Simulation summary

Crystal; Space group; Case; Functional; Remark; Result; experiment
BaAgZnIn; R3m; -; HSE12s; -; "density of states within about 0.2 eV of the Fermi level 0.689 states/eV per atom; mean Fermi velocity 4.170 10⁵ m/s"; -
CaIrAg; Imma, #74; -; PBEsol; -; "density of states within about 0.2 eV of the Fermi level 0.809 states/eV per atom; shear modulus (Hill average) 46.34 GPa; Young's modulus (Hill average) 123.0 GPa; Drude plasma energy (mean over directions) 3.660 eV; resistivity times mean free path, ρλ (mean over directions) 14.31 10⁻¹⁶ Ω m²; Poisson's ratio (Hill average) 0.327"; -
3R-NbS2; R3m; +1% biaxial strain in the (0001) plane; optB88-vdW; -; "density of states within about 0.2 eV of the Fermi level 1.025 states/eV per atom; mean Fermi velocity 2.036 10⁵ m/s; energy relative to the unstrained cell 3.206 meV/atom; mean in-plane stress, positive in tension 2.243 GPa"; -
ordered YSb0.2P0.8; Immm, #71; +4.5% shear strain between [010] and [001]; HSE06; -; "density of states within about 0.2 eV of the Fermi level 0.078 states/eV per atom; energy relative to the unstrained cell 6.717 meV/atom; shear stress 1.974 GPa"; -
PbAgBi; P63mc; on the lattice of CdAgBi; EV93; -; density of states within about 0.2 eV of the Fermi level 0.345 states/eV per atom; -
Zr2PdAl3; R-3m, #166; -; LDA; -; density of states within about 0.2 eV of the Fermi level 1.025 states/eV per atom; -
ordered Mg0.6Zn0.4; P-3m1, #164; -; mBEEF; -; density of states within about 0.2 eV of the Fermi level 0.224 states/eV per atom; -
Ti5Ru6As; -; thin (001)-oriented layer, about 13 Å thick (on the ordered crystal's own axes), with Hf for the outermost Ti; SG4; -; density of states within about 0.2 eV of the Fermi level 0.575 states/eV per atom; -
Cd4SnSb; P4/mmm, #123; on the lattice of Mg4SnSb; PBEsol; -; "density of states within about 0.2 eV of the Fermi level 0.372 states/eV per atom; Drude plasma energy (mean over directions) 5.385 eV; Drude plasma energy (in the basal plane) 5.331 eV; Drude plasma energy (along c) 5.489 eV; resistivity times mean free path, ρλ (mean over directions) 15.71 10⁻¹⁶ Ω m²; resistivity times mean free path, ρλ (in the basal plane) 15.93 10⁻¹⁶ Ω m²"; -
NbNi; Pmma; +1.2% uniaxial strain along [001]; PBEsol; -; "density of states within about 0.2 eV of the Fermi level 1.073 states/eV per atom; mean Fermi velocity 2.999 10⁵ m/s; energy relative to the unstrained cell 1.113 meV/atom; uniaxial stress, positive in tension 2.337 GPa"; -
Mg2Ir3Zn6; -; thin (100)-oriented layer, about 9 Å thick (on the ordered crystal's own axes), with Cd for the outermost Mg; PBEsol; -; density of states within about 0.2 eV of the Fermi level 0.458 states/eV per atom; -
Nb2Co; I4/mcm, #140; -; HSE06; -; density of states within about 0.2 eV of the Fermi level 0.629 states/eV per atom; -
Hf2NbGa2; P4/mbm, #127; -; optB88-vdW; -; density of states within about 0.2 eV of the Fermi level 0.874 states/eV per atom; -
SrCo2GeP; I4mm, #107; -; r²SCAN+rVV10; -; density of states within about 0.2 eV of the Fermi level 0.461 states/eV per atom; -
Ba3Ag2P4; C2/m, #12; -; HSE06; doubtful; density of states within about 0.2 eV of the Fermi level 0.286 states/eV per atom; -
Rh2Ge; -; thin (100)-oriented layer, about 11 Å thick, with Ir for the outermost Rh; HSE06; -; density of states within about 0.2 eV of the Fermi level 0.498 states/eV per atom; -
C15 NbCr2; Fd-3m, #227; +1% biaxial strain in the (001) plane; PBEsol; -; "density of states within about 0.2 eV of the Fermi level 1.153 states/eV per atom; energy relative to the unstrained cell 2.111 meV/atom; mean in-plane stress, positive in tension 2.451 GPa"; -
CuO; P42/mmc, #131; -; WC; -; "density of states within about 0.2 eV of the Fermi level 0.562 states/eV per atom; mean Fermi velocity 2.929 10⁵ m/s"; -
Rh5Ge3; Cmmm, #65; on the lattice of Rh5Sn3; HSE06; -; density of states within about 0.2 eV of the Fermi level 0.350 states/eV per atom; -
φ-AgIn2; -; -; HSE06; -; density of states within about 0.2 eV of the Fermi level 0.319 states/eV per atom; -
MgZr6Sn; P-6m2; -; PBEsol; -; "density of states within about 0.2 eV of the Fermi level 0.751 states/eV per atom; shear modulus (Hill average) 44.82 GPa; Young's modulus (Hill average) 116.8 GPa; elastic constant C11 158.8 GPa; elastic constant C12 73.93 GPa; elastic constant C13 59.80 GPa"; -
Ni3Pd; I4/mmm, #139; -; HSE06; -; "density of states within about 0.2 eV of the Fermi level 0.472 states/eV per atom; spin polarisation near the Fermi level -56.17 %; shear modulus (Hill average) 60.22 GPa; Young's modulus (Hill average) 158.9 GPa; elastic constant C11 188.7 GPa; elastic constant C12 129.8 GPa"; -
B2 RuSi; -; -2.4% uniaxial strain along [111]; HSE06; -; "density of states within about 0.2 eV of the Fermi level 0.123 states/eV per atom; energy relative to the unstrained cell 5.702 meV/atom; uniaxial stress, positive in tension -6.100 GPa"; -
Mo2TaSe2Te4; P3m1, #156; -; HSE06; -; density of states within about 0.2 eV of the Fermi level 0.298 states/eV per atom; -
V3Mo2Cr4; P-3m1, #164; +1.5% shear strain between [1-100] and [11-20]; EV93; -; density of states within about 0.2 eV of the Fermi level 0.558 states/eV per atom; -
Nb2V3Al; P63/mmc, #194; (10-10) face, 12.7 Å film; HISS; -; density of states within about 0.2 eV of the Fermi level 0.704 states/eV per atom; -
Mo7Ge; Pm-3; -; PBEsol; -; "density of states within about 0.2 eV of the Fermi level 0.815 states/eV per atom; shear modulus (Hill average) 87.19 GPa; Young's modulus (Hill average) 235.3 GPa; elastic constant C11 457.5 GPa; elastic constant C12 161.6 GPa; elastic constant C44 60.30 GPa"; -
CuS2; Pnnm, #58; -; HISS; -; density of states within about 0.2 eV of the Fermi level 0.327 states/eV per atom; -
Pd4AuCuSn4; Pm, #6; +3.6% uniaxial strain along [010]; MS-B86bl; -; density of states within about 0.2 eV of the Fermi level 0.350 states/eV per atom; -
Co3Ga; Pm-3m, #221; +2% biaxial strain in the (001) plane; r2SCAN; -; "density of states within about 0.2 eV of the Fermi level 0.975 states/eV per atom; mean Fermi velocity 3.037 10⁵ m/s; spin polarisation near the Fermi level -63.51 %; largest spin moment on one atom 1.863 μB"; -
Hf2Co2Zn; Immm; -; SOGGA; -; density of states within about 0.2 eV of the Fermi level 0.843 states/eV per atom; -
CaMn2Sb2; P-3m1, #164; -; LDA; not the ground state; "density of states within about 0.2 eV of the Fermi level 1.125 states/eV per atom; spin polarisation near the Fermi level -35.23 %; largest spin moment on one atom 2.662 μB; magnetocrystalline anisotropy (positive for an easy axis) -0.188 meV/atom; magnetocrystalline anisotropy per volume (positive for an easy axis) -1.312 MJ/m³; orbital moment of the most magnetic element 0.056 μB"; ordered moment = 2.8 μB (trigonal CaAl2Si2-type, for Mn, neutron diffraction)